Computed values

MnCo2Sn in P4/mmm / PBEsol / volume per atom: 13 Å³/atom [experiment: MnCo2Sn (Fm-3m): volume = 13.57 Å³/atom (diffraction)]